| Element | Electron affinity (kJ/mol) |
|---|---|
| nitrogen | unbound |
| oxygen | 141 |
| fluorine | 328 |
| neon | unbound |
| sodium | 53 |
| magnesium | unbound |